Q: What does DFT-r2SCAN give for Hf7ZrO16 (space group P1)?
A: The isochoric heat capacity (50 K) is 62 J/(mol K), the isochoric heat capacity (100 K) is 175 J/(mol K), the isochoric heat capacity (200 K) is 353 J/(mol K), the isochoric heat capacity (298 K) is 451 J/(mol K), the isochoric heat capacity (600 K) is 552 J/(mol K) and the isochoric heat capacity (1000 K) is 581 J/(mol K).

Task: estimate the DFT-r2SCAN result for hcp calcium (Ca).
Answer: entropy at 298.15 K 42.62 J/(mol K)
When Ca (Fm-3m) is measured, the standard entropy is 41.6 J/(mol K) (298.15 K, evaluated compilation).

Q: What does PBEsol+DMFT give for Co2Ir (space group P-6m2) (remark: not the ground state)?
A: The electronic heat capacity coefficient γ is 37.80 mJ/(mol K²).

Task: estimate the DFT-r2SCAN result for Ni3Sn with lead occupying 3 out of 6 tin sites (remark: it fails the test of stability).
Answer: volume change on forming from the elements -15.1 %, heat of formation 0.00912 eV/atom and energy above competing phases 0.092 eV/atom

Q: What does r²SCAN+rVV10 give for BaLaCuS3 (space group Pnma)?
A: The vibrational entropy (50 K) is 25.2 J/(mol K), the vibrational entropy (100 K) is 74.4 J/(mol K), the vibrational entropy (200 K) is 154.8 J/(mol K), the vibrational entropy (298 K) is 208.8 J/(mol K), the vibrational entropy (600 K) is 310.2 J/(mol K) and the vibrational entropy (1000 K) is 385.8 J/(mol K).

Q: What does r²SCAN+rVV10 give for CaY2Sb2 (space group No. 127)?
A: The energy above hull is 72 meV/atom, the cohesive energy is 4.43 eV/atom, the states at Fermi level is 0.25 per eV per atom, the unenhanced Sommerfeld coefficient is 2.90 mJ/(mol K²), the density is 5.37 g/cm³ and the formation energy with spin-orbit coupling is -1.131 eV/atom.

Q: What does r²SCAN+rVV10 give for a-Nb0.54Hf0.46O2.27 (remark: a learned potential made the glass)?
A: The vibrational entropy at 300 K is 2.37 k_B per atom and the zero-point energy is 70.5 meV/atom.

Q: What does r²SCAN+rVV10 give for Cr2PaSe6 (space group No. 12)?
A: The energy above hull is 87 meV/atom, the cohesive energy is 4.38 eV/atom, the states at Fermi level is 0.33 per eV per atom, the unenhanced Sommerfeld coefficient is 7.11 mJ/(mol K²), the density is 6.17 g/cm³ and the formation energy with spin-orbit coupling is -0.990 eV/atom.

Q: What does DFT-r2SCAN give for Mg4P6N12Se (space group No. 217)?
A: The vibrational entropy (50 K) is 9 J/(mol K), the vibrational entropy (100 K) is 51 J/(mol K), the vibrational entropy (200 K) is 166 J/(mol K), the vibrational entropy (298 K) is 278 J/(mol K), the vibrational entropy (600 K) is 568 J/(mol K) and the vibrational entropy (1000 K) is 830 J/(mol K).

Q: What does r²SCAN+rVV10 give for BiScSe (space group No. 129)?
A: The energy above hull is 112 meV/atom, the cohesive energy is 4.34 eV/atom, the states at Fermi level is 0.46 per eV per atom, the unenhanced Sommerfeld coefficient is 3.27 mJ/(mol K²), the density is 7.31 g/cm³ and the formation energy with spin-orbit coupling is -1.175 eV/atom.

Task: estimate the DFT-r2SCAN result for ScPdSn4 (space group No. 140).
Answer: energy above hull 102 meV/atom, cohesive energy 3.87 eV/atom, states at Fermi level 0.39 per eV per atom, unenhanced Sommerfeld coefficient 5.58 mJ/(mol K²), density 7.43 g/cm³ and formation energy with spin-orbit coupling -0.335 eV/atom

Q: What does r²SCAN+rVV10 give for a-Se0.49Ge0.37Te0.14 (remark: a learned potential made the glass)?
A: The vibrational entropy at 300 K is 4.93 k_B per atom and the zero-point energy is 26.6 meV/atom.

Task: estimate the PBEsol+DMFT result for Sc2IrCo (space group No. 225).
Answer: electronic heat capacity coefficient γ 6.152 mJ/(mol K²)

Task: estimate the r²SCAN+rVV10 result for orthorhombic germanium monosulfide (GeS) (space group No. 62).
Answer: vibrational entropy (50 K) 7.8 J/(mol K), vibrational entropy (100 K) 22.8 J/(mol K), vibrational entropy (200 K) 48.0 J/(mol K), vibrational entropy (298 K) 65.8 J/(mol K), vibrational entropy (600 K) 99.2 J/(mol K) and vibrational entropy (1000 K) 124.4 J/(mol K)
Measurements on it find a standard entropy of 71 J/(mol K) (298.15 K).

Q: What does DFT-r2SCAN give for CaPd6Sn4 (space group P-6m2)?
A: The energy above hull is 6 meV/atom, the cohesive energy is 4.22 eV/atom, the states at Fermi level is 0.30 per eV per atom, the unenhanced Sommerfeld coefficient is 7.8 mJ/(mol K²), the density is 9.05 g/cm³ and the formation energy with spin-orbit coupling is -0.608 eV/atom.

Task: estimate the PBEsol+DMFT result for Ta3Ni (space group No. 223) (cell parameters taken from Ta3Ru).
Answer: electronic heat capacity coefficient γ 8.384 mJ/(mol K²)

Task: estimate the DFT-r2SCAN result for LaMg2Ge (space group P4/mmm).
Answer: energy above hull 184 meV/atom, cohesive energy 3.16 eV/atom, states at Fermi level 0.41 per eV per atom, unenhanced Sommerfeld coefficient 3.84 mJ/(mol K²) and density 4.35 g/cm³

Task: estimate the DFT-r2SCAN result for Cu3Sn alloyed with Pd at 6 of 30 Cu positions and Al at 2 of 10 Sn positions.
Answer: volume change on forming from the elements -8.64 %, heat of formation -0.167 eV/atom and energy above competing phases 0.053 eV/atom

Q: What does PBEsol+DMFT give for TiMo5AlAg (space group No. 25)?
A: The electronic heat capacity coefficient γ is 19.920 mJ/(mol K²).

Q: What does r²SCAN, harmonic, at constant volume give for Sr2C12HF (space group No. 187) (element: Sr)?
A: The harmonic heat capacity at 298 K by r2SCAN is 189 J/(mol K).

Task: estimate the r²SCAN+U result for Tb5Mn2O12 (space group No. 12).
Answer: energy above hull 4 meV/atom, states at Fermi level 0.37 per eV per atom, unenhanced Sommerfeld coefficient 16.7 mJ/(mol K²), density 7.50 g/cm³ and net moment without 4f moments 5 μB per formula unit

Task: estimate the DFT-r2SCAN result for Sc3Co (space group No. 19).
Answer: energy above hull 17 meV/atom, cohesive energy 4.33 eV/atom, states at Fermi level 0.92 per eV per atom, unenhanced Sommerfeld coefficient 8.72 mJ/(mol K²) and density 3.99 g/cm³

Q: What does DFT-r2SCAN give for Ni2Cu (space group No. 164)?
A: The energy above hull is 37 meV/atom, the cohesive energy is 4.36 eV/atom, the states at Fermi level is 1.13 per eV per atom, the unenhanced Sommerfeld coefficient is 8.01 mJ/(mol K²) and the density is 9.29 g/cm³.

Task: estimate the r²SCAN+rVV10 result for Ba3Sb2O (space group No. 55).
Answer: vibrational entropy (50 K) 50.4 J/(mol K), vibrational entropy (100 K) 118.8 J/(mol K), vibrational entropy (200 K) 208.2 J/(mol K), vibrational entropy (298 K) 264.6 J/(mol K), vibrational entropy (600 K) 367.2 J/(mol K) and vibrational entropy (1000 K) 443.4 J/(mol K)

Task: estimate the DFT-r2SCAN result for WN (tungsten mononitride) (space group No. 221).
Answer: vibrational entropy (50 K) 3.0 J/(mol K), vibrational entropy (100 K) 12.2 J/(mol K), vibrational entropy (200 K) 29.0 J/(mol K), vibrational entropy (298 K) 42.4 J/(mol K), vibrational entropy (600 K) 72.0 J/(mol K) and vibrational entropy (1000 K) 96.0 J/(mol K)

Q: What does r²SCAN+rVV10 give for NaHgI (space group No. 139)?
A: The energy above hull is 103 meV/atom, the cohesive energy is 1.99 eV/atom, the states at Fermi level is 0.06 per eV per atom, the unenhanced Sommerfeld coefficient is 0.45 mJ/(mol K²), the density is 6.16 g/cm³ and the formation energy with spin-orbit coupling is -0.856 eV/atom.

Q: What does DFT-r2SCAN give for Nb2WCr (space group No. 123)?
A: The energy above hull is 124 meV/atom, the cohesive energy is 5.99 eV/atom, the states at Fermi level is 0.86 per eV per atom, the unenhanced Sommerfeld coefficient is 8.08 mJ/(mol K²), the density is 10.98 g/cm³ and the formation energy with spin-orbit coupling is 0.100 eV/atom.

Q: What does PBEsol+DMFT give for Cu2Cd2SSe3 (space group No. 65)?
A: The electronic heat capacity coefficient γ is 10.728 mJ/(mol K²).

Q: What does r²SCAN+rVV10 give for La3YSc3Se8 (space group No. 166)?
A: The energy above hull is 31 meV/atom, the cohesive energy is 5.51 eV/atom, the states at Fermi level is 0.43 per eV per atom, the unenhanced Sommerfeld coefficient is 15.2 mJ/(mol K²) and the density is 5.59 g/cm³.

Q: What does DFT-r2SCAN give for LaAlIrO6 (space group P-31c)?
A: The isochoric heat capacity (50 K) is 28.8 J/(mol K), the isochoric heat capacity (100 K) is 64.8 J/(mol K), the isochoric heat capacity (200 K) is 127.8 J/(mol K), the isochoric heat capacity (298 K) is 165.6 J/(mol K), the isochoric heat capacity (600 K) is 206.1 J/(mol K) and the isochoric heat capacity (1000 K) is 217.8 J/(mol K).

Q: What does DFT-r2SCAN give for MnRu2 (space group Cm)?
A: The energy above hull is 58 meV/atom, the cohesive energy is 5.30 eV/atom, the states at Fermi level is 0.73 per eV per atom, the unenhanced Sommerfeld coefficient is 5.16 mJ/(mol K²) and the density is 10.56 g/cm³.

Task: estimate the r²SCAN+U result for CrVO3 (space group No. 161).
Answer: vibrational entropy (50 K) 1.5 J/(mol K), vibrational entropy (100 K) 10.0 J/(mol K), vibrational entropy (200 K) 40.5 J/(mol K), vibrational entropy (298 K) 72.5 J/(mol K), vibrational entropy (600 K) 145.5 J/(mol K) and vibrational entropy (1000 K) 206.0 J/(mol K)